Rb2ThBr5Cl in I4mm by HSE → theoretical least direct gap 5.24 eV, theoretical band gap with spin-orbit coupling 5.10 eV, theoretical least direct gap with spin-orbit coupling 5.10 eV
CuBe2GaSe4 in I-4 by HSE → theoretical least direct gap 2.53 eV
PbZrS3 in Pnma by HSE06+D3 → theoretical least direct gap 1.69 eV, theoretical band gap with spin-orbit coupling 1.65 eV, density 5.83 g/cm³, energy above competing phases -24 meV/atom
Rb3Ac3PaSe8 in R-3m by r²SCAN+rVV10 → theoretical least direct gap 0.89 eV, theoretical band gap with spin-orbit coupling 0.73 eV
Tl2SnSeS in P21/m by HSE → theoretical least direct gap 0.72 eV, theoretical band gap with spin-orbit coupling 0.63 eV, theoretical least direct gap with spin-orbit coupling 0.64 eV
PtSe in P42/mmc by HSE → theoretical least direct gap 1.32 eV, density 10.53 g/cm³, energy above competing phases -58 meV/atom
Sb2O3 in Fd-3m by HSE → theoretical least direct gap 4.66 eV [measured: Sb2O3 (orthorhombic, Pccn): optical gap 3.3 eV]
Tl2GeS3 in P-1 by HSE → theoretical least direct gap 2.43 eV, theoretical band gap with spin-orbit coupling 2.12 eV, theoretical least direct gap with spin-orbit coupling 2.31 eV [measured: band gap 2.3 eV]
chalcopyrite CdSnAs2 by HSE → theoretical least direct gap 0.27 eV [measured: band gap 0.26 eV (chalcopyrite, 298 K)]
Pr2CrO6 in C2/c by HSE (remark: 4f levels left out) → theoretical least direct gap 3.10 eV
Tl2MgSnS4 in I-42m by HSE → theoretical least direct gap 1.36 eV, theoretical band gap with spin-orbit coupling 1.15 eV, theoretical least direct gap with spin-orbit coupling 1.15 eV
Ca2Bi2Se5 in P-3m1 by GW (G₀W₀@r²SCAN) → theoretical least direct gap 1.62 eV, quasiparticle weight at valence top 0.76, quasiparticle weight at conduction bottom 0.79, theoretical band gap with spin-orbit coupling 0.93 eV, theoretical least direct gap with spin-orbit coupling 0.93 eV
alpha-ZrNI in Pmmn by HSE → theoretical least direct gap 2.19 eV, theoretical band gap with spin-orbit coupling 2.02 eV, theoretical least direct gap with spin-orbit coupling 2.02 eV
B3C2N5 in P3m1 by HSE → theoretical least direct gap 2.88 eV
CeGdS3 in Pnma by r²SCAN → theoretical least direct gap 0.29 eV
Na2CaPaF8 in I-4m2 by HSE → theoretical least direct gap 3.25 eV
Rb2In3 in I4/mmm by HSE → theoretical least direct gap 0.49 eV, theoretical band gap with spin-orbit coupling 0.46 eV, theoretical least direct gap with spin-orbit coupling 0.46 eV
CuGaP2Cl4 in Ccce by HSE → theoretical least direct gap 4.20 eV, theoretical band gap with spin-orbit coupling 4.17 eV
LiGaPaCl6 in P-31c by HSE → theoretical least direct gap 3.38 eV
C14H18N2O5Zn in C2/c by r²SCAN+rVV10 → theoretical least direct gap 2.41 eV
IrSF in Pmn21 by r²SCAN+rVV10 → theoretical least direct gap 1.08 eV
LiNbO2 in P63/mmc by HSE → theoretical least direct gap 2.41 eV
CdZnSe2 in Pmn21 by HSE → theoretical least direct gap 1.85 eV, theoretical band gap with spin-orbit coupling 1.78 eV [measured: CdZnSe2 (alloy, F-43m): band gap 2.1 eV (experimental value quoted from Adachi's 2009 compilation)]
InGeTe3 in R-3 by HSE → theoretical least direct gap 1.10 eV
K2Sc2PuS6 in C2/m by HSE → theoretical least direct gap 2.17 eV
argutite (GeO2) by HSE → theoretical least direct gap 3.74 eV [measured: band gap 4.68 eV (rutile, 10 K, optical absorption)]
Al2GeBr8 in C2/m by HSE → theoretical least direct gap 4.40 eV, theoretical band gap with spin-orbit coupling 4.19 eV
CuMnP2Se6 in C2 by HSE → theoretical least direct gap 0.37 eV
EuAg2SnSe4 in I222 by HSE → theoretical least direct gap 0.51 eV
TlFe(AsO4)2 in I-4m2 by HSE → theoretical least direct gap 3.44 eV, theoretical band gap with spin-orbit coupling 3.44 eV
BaAgSb in P63/mmc by HSEsol → theoretical least direct gap 1.04 eV, density 6.64 g/cm³, energy above competing phases -133 meV/atom
thenardite-type Ag2SO4 by HSE → theoretical least direct gap 3.30 eV